Experimental results

## ZrS2 (octahedral coordination, P-3m1, 3 atoms per cell)
Measured results
conventional cell volume: 67.51 Å³, or 22.50 Å³ per atom

## FeBiO3 (R3c, hexagonal axes, Z = 6, diffraction)
Measured results
conventional cell volume: 374.5 Å³, or 12.48 Å³ per atom